Laboratory data

- ScCuS2 (P3m1, Z = 1, diffraction): volume of the unit cell (lab-measured) 73.6 Å³, or 18.40 Å³ per atom
- CoO (Fm-3m, 8 atoms per cell, diffraction): volume of the unit cell (lab-measured) 77.67 Å³, or 9.71 Å³ per atom
- Rh2VSn (Heusler L2_1, Fm-3m, 16 atoms per cell, quenched two-phase sample): volume of the unit cell (lab-measured) 237.4 Å³, or 14.84 Å³ per atom
- Nb (bcc, Im-3m, 2 atoms per cell): volume of the unit cell (lab-measured) 35.61 Å³, or 17.81 Å³ per atom
- CeSi (Pnma, Z = 4, 295 K, neutron powder diffraction): volume of the unit cell (lab-measured) 196.4 Å³, or 24.55 Å³ per atom
- HBr (Fm-3m, Z = 4, diffraction): volume of the unit cell (lab-measured) 191.1 Å³, or 23.89 Å³ per atom
- LaAuSb (YPtAs-type hexagonal, P63/mmc, Z = 4, 298 K, synchrotron powder XRD): volume of the unit cell (lab-measured) 313.6 Å³, or 26.13 Å³ per atom
- MgCr2O4 (I41/amd, 28 atoms per cell, 5.7 K, synchrotron X-ray powder diffraction): volume of the unit cell (lab-measured) 288.8 Å³, or 10.31 Å³ per atom
- C8H5O5Zn (P-1, 38 atoms per cell, 296 K, diffraction): volume of the unit cell (lab-measured) 385.7 Å³, or 10.15 Å³ per atom
- N7H5 (P21/c, 48 atoms per cell, 150 K, diffraction): volume of the unit cell (lab-measured) 423.4 Å³, or 8.82 Å³ per atom
- Na2CdSn (P63/mmc, Z = 2, diffraction): volume of the unit cell (lab-measured) 218 Å³, or 27.25 Å³ per atom